We ran r²SCAN on La₂Ru₃Ge₅ [Ibam, No. 72] and found that its EFG V_zz (La) is 4.03 ×10²¹ V/m², its La-site field-gradient asymmetry parameter is 0.85, its unsigned quadrupole coupling constant (QCC) of La is 20.1 MHz and its highest NQR transition frequency for La is 3.97 MHz. When rutile SnO₂ [P4₂/mnm, No. 136] is calculated with HSE, the calculated minimum direct energy gap is 2.84 eV, the calculated E_g^SOC is 2.85 eV and the calculated minimum vertical band gap in the presence of SOC is 2.85 eV. Experiment gives it a band gap of 3.5 eV (approximate) and a band gap of 3.6 eV (tetragonal). When Ti₃Ag [P4/nmm, No. 129] is calculated with r²SCAN, the V/N is 17.2 Å^3/atom. In the lab, Ti3Ag (P4/mmm) shows a volume of 17.31 Å³/atom (diffraction). When CoTiF6 [R-3] is calculated with r²SCAN+U, the formation enthalpy is -3.17 eV per atom. When the (010) surface of CsS₃ [P-1, No. 2] (film thickness 9.1 Å) is calculated with HSE, the E_surf is 0.07 J m-2. We ran r²SCAN + SOC on electrons in Bi4Ti3O12 [Pc] and found that its maximum S²σ/τ at 300 K is 3.5 ×10¹⁰ W/(m K² s), its maximum S²σ/τ at 600 K is 10 ×10¹⁰ W/(m K² s) and its maximum S²σ/τ at 900 K is 16 ×10¹⁰ W/(m K² s). When Tl₂PbMo₂O₈ [R-3m, No. 166] is calculated with r²SCAN, the formation enthalpy is -1.79 eV per atom. When fluorine incorporated on the oxygen sublattice neighboring fluorine incorporated on the oxygen sublattice in cubic Y₂O₃ [Ia-3, No. 206] is calculated with HSE, the (+2/0) charge transition level above the VBM is 4.70 eV, the (+2/0) charge transition level below the CBM is 0.96 eV, the acceptor ionization energy (0/-1) is 5.21 eV, the (0/-1) charge transition level below the CBM is 0.44 eV, the (-1/-2) charge transition level above the VBM is 5.59 eV and the (-1/-2) charge transition level below the CBM is 0.07 eV. We ran PBEsol+DMFT at 600 K with a fixed double counting, paramagnetic on Co₃GaSn₂ [P6/mmm, No. 191] and found that its gap in the paramagnetic DMFT spectral function is 0.0 eV, its DMFT mass enhancement 1/Z is 1.89, its linear specific-heat coefficient γ (DMFT, per f.u.) is 36.1 mJ/(mol K²), its maximum DMFT instantaneous local moment √⟨m_z²⟩ is 1.44 μ_B and its largest long-lived local moment along one axis in paramagnetic DMFT is 0.47 μ_B. When AgC₂N₅ [P2₁/c, No. 14] is calculated with r²SCAN, the electron density-of-states effective mass is 12 m₀, the electron effective density of states (Nc) at 300 K is 1.1e+21 cm⁻³, the gap to the next-higher conduction band is 0.00 eV, the hole effective mass m_p* is 6.9 m₀, the hole density-of-states effective mass is 15 m₀ and the valence band effective density of states N_v at 300 K is 1.4e+21 cm⁻³. When MgZnAl [Imma, No. 74] is calculated with r²SCAN, the ε_2^inter(3 eV) is 8.8 and the ε_2^inter(5 eV) is 1.8. When Ti2NTe2 [I4/mmm] is calculated with r²SCAN+D4, the V/N is 22.3 Å^3/atom.